Calculated properties

With r²SCAN with HSE06 band edges, we obtain for Zn on Al's site in wurtzite AlN [P63mc] (in the growth that favours it most) (remark: further charges may be stable) a formation energy with Fermi level in mid gap of 1.13 eV.

With r²SCAN, we obtain for Mg$_3$(BO$_3$)F$_3$ [P6$_3$/m, #176] a shear modulus of 67 GPa and a Young's modulus of 169 GPa.

Calculations on an AlB2-type YSi$_2$(10$\bar{1}$1)/SrMg$_2$As$_2$(0001) junction with r²SCAN+rVV10 (remark: this method failed a lab check: work of separation) yield a work of separation of 0.91 J/m².

With BEEF-vdW, we obtain for Fe$_4$Pt$_3$CuNi [Cm, #8] a calculated band gap of 0.0 eV.

Calculations on Na$_3$NdAc$_2$Te$_6$ [C2/m, #12] with r²SCAN+rVV10 yield a nearest neighbours (Nd–Te) of 3.20 Å, a nearest neighbours (Na–Te) of 3.24 Å and a nearest neighbours (Ac–Te) of 3.29 Å.

Calculations on Hf$_2$TaS$_3$Te$_3$ [P3m1, #156] with rVV10 yield an elastic constant C33 of 46.17 GPa, an elastic constant C44 of 11.96 GPa and a Poisson's ratio (Hill average) of 0.246.

Calculations on Hf$_3$Ti$_2$In [Cmmm, #65] with r²SCAN yield an electrons per atom (filled shells, Hf 5d) of 3.1, a band centre from the Fermi level (filled shells, Hf 5d) of -1.49 eV, an electrons per atom (filled shells, Ti 3d) of 2.8, a band centre from the Fermi level (filled shells, Ti 3d) of -1.10 eV, an electrons per atom (filled shells, In 5s) of 1.1 and a band centre from the Fermi level (filled shells, In 5s) of -6.30 eV.

Calculations on Sn$_3$AsP$_2$ [I4/mmm, #139] with r²SCAN yield a nearest neighbours (Sn–P) of 2.75 Å and a nearest neighbours (Sn–As) of 2.81 Å.

Calculations on CaPd$_2$Zn [R$\bar{3}$m, #166] with r²SCAN yield a field gradient Vzz (Ca) of -3.65 ×10²¹ V/m², a field gradient's asymmetry (Ca) of 0.00, a quadrupole coupling size (Ca) of 3.60 MHz, a highest NQR line (Ca) of 0.772 MHz, a field gradient Vzz (Pd) of 8.29 ×10²¹ V/m² and a field gradient's asymmetry (Pd) of 0.00.

With r²SCAN+rVV10, we obtain for BiMgInCl6 [P-31c] a shear modulus of 6.0 GPa, a Young's modulus of 16.3 GPa, a Poisson ratio of 0.36, a density of 3.49 g/cm³, a hydrostatic bulk modulus of 16.6 GPa and a universal anisotropy index of 3.0.

Calculations on LiOsI$_6$ [R$\bar{3}$m, #166] (at 1 gigapascals) with r²SCAN (remark: doubtful: the cells may be in different spin or electronic states, so their differences needn't come from the stated change) yield a net moment of 0.4 μB per atom.

Calculations on gallium(II) sulfide [R$\bar{3}$m, #166] with HSE06+D3 yield a calculated band gap of 2.2 eV. Experimentally, GaS (3-layer polytype, R-3m) has a band gap of 2.55 eV (film, room-temperature photoluminescence).

With r²SCAN, we obtain for Ti8O2N3 [C2/m] (remark: elastically unstable) a density of 5.10 g/cm³.

Calculations on YbGa$_4$ [I4/mmm, #139] with r²SCAN yield a plasma frequency of 4.32 eV, a rms Fermi velocity of 7.49 ×10⁵ m/s, a resistivity times mean free path of 21.0 ×10⁻¹⁶ Ω m², a lowest plasma frequency of 2.59 eV, a highest plasma frequency of 4.97 eV and a resistivity times mean free path along best axis of 16.4 ×10⁻¹⁶ Ω m².

With HSE06, we obtain for the (010) surface of CsRbIn2O2 [Cm] (7.1 Å film) a mean distance to the nearest neighbour of 2.400 Å, a distance between the film's outermost nuclei of 5.733 Å and a shortest distance between two atoms of 2.100 Å.

Calculations on Y4ScCu5 [P4/mmm] with HSE06 yield a calculated band gap of 0.0 eV.

Calculations on Cr$_3$W$_2$ [C2/m, #12] with PBEsol yield an elastic Debye temperature of 445.9 K.

Calculations on C$_{10}$H$_{14}$CuN$_4$O$_{12}$ [P$\bar{1}$, #2] with r²SCAN+rVV10 yield a hole mass (at 4° from a) of 17 m_e.

With r²SCAN, we obtain for YRhB$_2$O$_6$ [C2/c, #15] a volume of 9 Å³ per atom.

With r²SCAN+U+rVV10, we obtain for Pm$_2$MnCl$_8$ [C2/m, #12] (remark: 4f levels left out) an energy above hull of 39 meV/atom, a density of 3.76 g/cm³ and a net moment without 4f moments of 5 μB per formula unit.

Calculations on Y$_2$Cr$_4$Ga$_3$C$_3$ [C2/c, #15] with r²SCAN yield a net moment of 0.0 μB per atom.

Calculations on Sc$_2$Au [Pnma, #62] with r²SCAN, harmonic yield a top of the phonon spectrum by r2SCAN of 260 cm⁻¹, a lowest phonon among the waves that double the cell (negative if imaginary) by r2SCAN of 34 cm⁻¹, a ratio of the lowest phonon gap's upper edge to its lower (1 if there is no gap) by r2SCAN of 1.21, a root-mean-square displacement of Au along one axis at 0 K by r2SCAN of 0.03452 Å, a mean frequency of Au's vibrations by r2SCAN of 83 cm⁻¹ and a mean force constant of Au by r2SCAN of 97 N/m.

Calculations on BaSr$_3$Cu$_4$ [P3m1, #156] with r²SCAN+rVV10 yield a mean Bader basin volume (Ba) of 40.1 Å³, a mean Bader basin volume (Sr) of 36.2 Å³ and a mean Bader basin volume (Cu) of 26.1 Å³.

Calculations on Pd5AuBi4 [Immm] (at 4 GPa) with BEEF-vdW yield a calculated band gap of 0.0 eV.

Calculations on V$_6$RuIr [Amm2, #38] with r²SCAN yield a wavelength (dip in reflectance) of 480 nm and a reflectance (dip in reflectance) of 58 %.

With r²SCAN, we obtain for Cr2S3 [P21/m] (at 600 K) a lattice thermal conductivity of 5.9 W/(m K), an isotopically pure lattice thermal conductivity of 5.9 W/(m K), a lattice thermal conductivity in 100 nm grains of 4.3 W/(m K), a lattice thermal diffusivity of 2.6 mm²/s, an isochoric heat capacity of 2.28 MJ/(m³ K) and a heat capacity weighted anharmonic linewidth percent of frequency of 1.7.

With r²SCAN, we obtain for MgZn2-type YbCd$_2$ a plasma energy (a) of 3.9 eV and a plasma energy (c) of 3.6 eV.

With r²SCAN, we obtain for K2NaOBr [P4/mmm] a volume of 25 Å³ per atom.

With PBEsol, we obtain for a slab cut parallel to the (100) plane of CsVS$_3$ (thickness: approx. 10 Å, indexing: ordered cell, substitution: Se for outermost S) a mean distance to the nearest neighbour of 2.417 Å, a height between the outermost atoms of 9.134 Å and a distance from a replaced site to the nearest atom of the rest of the film of 2.237 Å.

With r²SCAN, we obtain for Sr$_2$P$_4$O$_{12}$·6H$_2$O [P$\bar{1}$, #2] an energy above hull of 25 meV/atom, a cohesive energy of 4.57 eV/atom and a density of 2.64 g/cm³.

Calculations on monolayer BiOI on Tl(0001) with r²SCAN+rVV10 yield a unrelaxed work of separation of 0.359 J/m², a spacing of 3.36 Å, a work function of the contact of 3.59 eV and a change of vacuum level on adding the sheet of 0.605 eV.

Calculations on Mg$_2$NiTa$_2$O$_8$ [C2/c, #15] with HSE06 yield a sizes of the largest moments within atomic spheres (Ni) of 1.73 μB.